Computed values

According to HSEsol, chalcopyrite SnMgAs2 (I-42d) has a formation energy of -0.4 eV per atom. At the r2SCAN meta-GGA level, CeS2H2Br (P21/m) shows a band centre from the valence band top (filled shells, S 3p) of -3.33 eV, an electrons per atom (filled shells, Br 4p) of 5.4 and a band centre from the valence band top (filled shells, Br 4p) of -3.28 eV. According to r2SCAN meta-GGA, monoclinic zinc diarsenide has a lattice thermal conductivity in its best direction at 300 K by the Boltzmann equation in r2SCAN of 12.30 W/(m K). According to r2SCAN meta-GGA, NbHfP (Pnma) has a quadrupole coupling size (Nb) of 33.5 MHz, a highest NQR line (Nb) of 5.58 MHz, a field gradient Vzz (P) of 2.57 ×10²¹ V/m² and a field gradient's asymmetry (P) of 0.00. At the HSE03 level, CdScLaMg (F-43m) shows a lowest optical phonon at the zone centre (negative if imaginary) of 98.89 cm⁻¹. At the r2SCAN shifted to the HSE06 gap level, PbSrGeO5 (C2/c) shows a refractive index at 589 nm (nearly perpendicular to the bc plane) of 1.98, a refractive index at 589 nm (along b) of 2.02 and a refractive index at 589 nm (at 5° from c) of 2.04. According to r2SCAN meta-GGA, Ti2CuSb3 (P-4m2) has a bulk modulus of 100 GPa. At the r2SCAN + SOC level, holes in inverse spinel Mg2SnO4 (Imma) shows a highest power factor over relaxation time (300 K) of 39 ×10¹⁰ W/(m K² s), a highest power factor over relaxation time (600 K) of 50 ×10¹⁰ W/(m K² s) and a highest power factor over relaxation time (900 K) of 52 ×10¹⁰ W/(m K² s). At the r2SCAN+D4 level, C6ON4 (P21/c) shows a volume of 15 Å³ per atom. Measurements on it find a volume of 14.86 Å³/atom (100 K, diffraction). At the MACE-MPA-0 (machine-learned potential) level, Sc2Mg3O6 (R3m) shows a lowest optical phonon at the zone centre (negative if imaginary) of 67.91 cm⁻¹. According to r2SCAN meta-GGA, Zr5Ru4Ag (P4/mmm) has a mean Bader charge (Zr) of 1.51 e, a mean Bader charge (Ru) of -1.60 e and a mean Bader charge (Ag) of -1.15 e. At the rev-vdW-DF2 level, SnAuBa (Imm2) shows a volume of 30 Å³ per atom. At the r2SCAN+rVV10 level, InRhBa2N (P4/mmm) shows a permittivity at 633 nm (ε1) of -6.1 and a permittivity at 633 nm (ε2) of 8.4. According to r2SCAN meta-GGA, Dy5BS4 (I4/m) has a formation energy of -2.0 eV per atom. According to r2SCAN meta-GGA, MnTaHf (Imma) has an elastic constant (C44) of 76.1 GPa, an elastic constant (C55) of 38.6 GPa and an elastic constant (C66) of 76.6 GPa. At the r2SCAN with HSE06's shift level, amorphous Nb61Ti39 oxide (remark: a learned potential made the glass) shows a calculated Tauc gap of 4.127 eV and a refractive index at 633 nm of 2.298. At the AM05+U level, AgCuCdGeSe4 (I-4) shows a volume of 24 Å³ per atom. At the r2SCAN+rVV10 level, RuLa6Te5 (C2/m) shows an elastic constant (C44) of 37.9 GPa, an elastic constant (C55) of 40.7 GPa, an elastic constant (C66) of 28.9 GPa, an elastic constant (C15) of -13.6 GPa, an elastic constant (C25) of 13.9 GPa and an elastic constant (C35) of 0.3 GPa. At the r2SCAN+rVV10 level, Pt(100)/tetragonal BaTiO3(100) shows a shortest distance across of 2.10 Å and an interface dipole of 1.18 eV. According to a photovoltaic cell's simulation (drift-diffusion, with G0W0's gap and AMSET on r2SCAN's bands), Cu2CdSiS4 (Pmn21) (light: 520, lifetime: 1, gap: G0W0, bands: semilocal) has a cell efficiency under the laser at 520 nm of 45.1 %, an open-circuit voltage under the laser at 520 nm of 1.41 V, a short-circuit current per watt under the laser at 520 nm of 405 mA/W and a fill factor under the laser at 520 nm of 79 %. According to r2SCAN+D4, a (0 1 0)-oriented GaCd2AgSe4 surface (Cm) (d_slab = 4.2 Å) has a surface electron affinity of 3.7 eV. At the HSE06 + SOC level, holes in RuC4O4 (Ibam) shows a Seebeck coefficient at 300 K (doping 1e+18 per cm³) of 674 μV/K, a Seebeck coefficient at 300 K (doping 1e+19 per cm³) of 476 μV/K, a Seebeck coefficient at 300 K (doping 1e+20 per cm³) of 278 μV/K and a Seebeck coefficient at 300 K (doping 1e+21 per cm³) of 87 μV/K. At the r2SCAN meta-GGA level, CdZn3Te4 (P-43m) shows a band edge's slope at 300 K (valence edge at a fixed lattice) of 0.13 meV/K, a band edge's zero point shift (valence edge at a fixed lattice) of 21 meV and a band edge's shift at 300 K (valence edge at a fixed lattice) of 51 meV. According to r2SCAN+rVV10, AuPt2Ba6 (P-31m) has a unscreened plasma energy of free electrons of 2.69 eV, a least unscreened plasma energy over polarisations of 2.57 eV, a lowest plasmon of 5.68 eV, a plasmonic quality −ε1/ε2 at 633 nm of 0.64, a sunlight absorbed by an opaque piece of 49 % and a daylight through a 10 nm film of 54 %.